{"formula": "NiAs-type zirconium monotelluride", "xc": "HSE06", "D(E) averaged from about 0.2 eV below to about 0.2 eV above EF [states/eV per atom]": 0.308}
{"formula": "orthorhombic C4H7ClN2Na2O4S", "sg": "No. 74", "xc": "r2SCAN+rVV10", "B0 [GPa]": 27}
{"formula": "zinc-blende Si0.5Ge0.5", "sg": "No. 216", "case": "vacancy-O pair (V_Si–O_i), atomically ordered alloy", "xc": "HSE06", "remark": "v_Si–O_i(0) can rearrange into a lower defect", "pairing energy (energy cost of separating the pair) for V_Si[0] + O_i[0] -> (V_Si–O_i)[0] [eV]": 1.20}
{"formula": "B82-Zr2Al", "sg": "No. 194", "case": "dilute Fe solute", "xc": "r2SCAN", "remark": "it replaces Al", "solution energy at the solubility limit [eV]": 0.87, "solute relaxation volume [Å³ per solute atom]": -2.8, "magnetic moment m of the solute [μ_B]": 2.8}
{"formula": "rhombohedral Ti2AgC", "sg": "No. 166", "xc": "r2SCAN", "Ti 3d electron count per atom (filled states)": 2.8, "EF-referenced center of mass of the occupied Ti 3d partial DOS [eV]": -2.22, "Ag 4d electron count per atom (filled states)": 9.8, "EF-referenced center of mass of the occupied Ag 4d partial DOS [eV]": -4.80, "C 2p electron count per atom (filled states)": 3.4, "EF-referenced center of mass of the occupied C 2p partial DOS [eV]": -3.54}
{"formula": "AgSeS2O8", "sg": "C2/m", "xc": "r2SCAN+rVV10", "maximum sphere-projected spin moment [μ_B]": 0.32}
{"formula": "monoclinic lanthanum vanadate", "case": "vanadium-on-La antisite defect", "xc": "DD-RSH-CAM", "(+3/+2) triple donor level above the valence band [eV]": 1.24, "(+3/+2) triple donor level below the conduction band [eV]": 5.45}
{"formula": "orthorhombic tin dioxide (SnO2)", "sg": "No. 61", "case": "(001) biaxial strain, ε = +0.5%", "xc": "HSE06", "remark": "without LO-TO splitting", "ω_max(Γ) [cm⁻¹]": 745, "experiment": "unstrained SnO2 (rutile, P42/mnm): highest zone-centre phonon = 779.2 cm⁻¹ (powder, Raman)"}
{"formula": "rhombohedral C6H12N3OP", "sg": "No. 160", "case": "at 8 gigapascals", "xc": "PBEsol+D3(BJ)", "CBM effective mass [m₀]": 0.90}
{"formula": "tetragonal Tl4Mn3Cl10", "sg": "No. 139", "xc": "r2SCAN+U+rVV10", "energy offset ΔE to the next same-spin valence band [eV]": 0.00}
{"formula": "W3NbSi2C6", "sg": "P3m1", "xc": "HSE06", "theoretical band gap [eV]": 0.00}
{"formula": "V3Mn3Ga2", "sg": "Pn-3m", "case": "double counting: fixed, bands: r2scan, kelvin: 600", "xc": "r2SCAN+DMFT at 600 K with a fixed double counting, paramagnetic", "paramagnetic DMFT band gap [eV]": 0.0, "largest screened local moment along one axis from paramagnetic DMFT [μ_B]": 1.20, "largest single-axis instantaneous local moment from dynamical mean-field theory [μ_B]": 2.35}